Simulation summary

[r²SCAN+U] MnTiV2O6 (No. 1): m*_DOS (electrons) = 5.7 m0, N_C (300 K) = 3.4e+20 per cm³, ΔE to next CB (same spin) = 0.30 eV, spin splitting between the conduction band edges = 0.60 eV, hole mass = 6.5 m0, valence-band density-of-states effective mass = 5.7 m0
[DFT-r2SCAN] double perovskite Ca2LuTaO6: energy spacing of the two uppermost valence bands = 0.00 eV
[DFT-r2SCAN] MgCoRhGa (F-43m): volume dependence of the magnetic moment, ∂ln m/∂ln V = 1.80, hydrostatic bulk modulus = 136 GPa
[DFT-r2SCAN] LaHfPd4Al2 (No. 187): calculated band gap = 0.00 eV
[r²SCAN+rVV10] Rb2TiTeSe2 (No. 12): average Bader charge of Rb = 0.81 e, average Bader charge of Ti = 1.62 e, average Bader charge of Te = -1.04 e, average Bader charge of Se = -1.10 e
[DFT-r2SCAN] Li2Mg2IrAuIn2 (No. 115): interband imaginary permittivity ε″ at 3 eV = 7.1, interband imaginary permittivity ε″ at 5 eV = 5.8
[DFT-PBEsol] potassium lead chloride (No. 14) (remark: it relaxed far from the starting structure): average volume per atom = 26.8 A^3/atom [experimental value: volume 27.44 Å³/atom (diffraction)]
[DFT-r2SCAN] ZrNb2Co9 (No. 166): Zr 4d projected DOS at the Fermi level (states/eV per Zr atom) = 0.74, Nb 4d projected DOS at the Fermi level (states/eV per Nb atom) = 1.07, Co 3d projected DOS at the Fermi level (states/eV per Co atom) = 1.06
[DFT-HSE06] MgAlNS (No. 123): calculated band gap = 1.22 eV
[DFT-r2SCAN] SrAg7Al5 (Imm2): CIE L* = 86, color coordinate a* = -1, CIE b* = 1, CIELAB chroma C* = 1
[DFT-r2SCAN] Hf2V2O8(SO4) (No. 9): formation energy from the elements = -2.72 eV atom⁻¹
[DFT-r2SCAN] CaAuAs (No. 194): rms displacement of Ca along c at 298 K = 0.103 Å, rms vibrational amplitude of calcium in a direction perpendicular to c at 298 K = 0.116 Å, rms displacement of Au along c at 298 K = 0.131 Å, rms vibrational amplitude of gold in a direction perpendicular to c at 298 K = 0.104 Å, rms displacement of As along c at 298 K = 0.139 Å, rms vibrational amplitude of arsenic in a direction perpendicular to c at 298 K = 0.090 Å